crystal	symmetry	system	functional	remark	result	observed
YbRhIn4	Pmma	-	r²SCAN	-	reflectance (450 nm) 61 %; reflectance (550 nm) 63 %; reflectance (633 nm) 63 %; reflectance (650 nm) 63 %	-
Co2C	Pnnm	uniaxial [100] strain of -2.4%	PBEsol+DMFT	-	largest lasting moment of a d shell in the paramagnet 0.199 μB; largest instantaneous moment of a d shell 1.449 μB; mass enhancement of the quasiparticles 1.484	-
scheelite-type CaWO4	-	fluorine-on-oxygen substitution (F_{O}), in the growth limit that most favours this defect	r2SCAN with HSE06 band edges	further charges may be stable	formation energy with Fermi level in mid gap 0.40 eV	-
AlInP2(112) (P-4m2) [zincblende (110)] covered by BAs(110) (F-43m)	-	-	r2SCAN+rVV10 with HSE06 band edges	-	valence offset (film less substrate) 1.19 eV; conduction offset (film less substrate) 0.762 eV	-
orthorhombic perovskite AgNbO3	Pbcm	r2SCAN-optimized structure	LC-ωPBE	-	calculated least direct gap 8.48 eV	band gap 2.8 eV (polycrystal, UV-vis absorption)
CuScSb2S5	Cmc21	antisite scandium on the antimony sublattice (Sc_{Sb}), 4a position (0, 0.35, 0.78), optimal growth conditions for forming this defect	r2SCAN+rVV10 with HSE06 band edges	-	formation energy with Fermi level in mid gap 0.66 eV	-
Y4Sb3Te	Pmmm	-	r2SCAN+rVV10	-	shear modulus 41.7 GPa; Young's modulus 104 GPa; Poisson ratio 0.24; density 5.99 g/cm³; hydrostatic bulk modulus 66.7 GPa; universal anisotropy index 1.2	-
NaTaO3–NaNbO3 heterointerface, (001) orientation, at the in-plane lattice constant of NaTaO3	-	-	a dielectric-dependent hybrid with spin–orbit coupling	this method failed a lab check: barrier for electrons	electron barrier from the first layer into the second -0.749 eV	-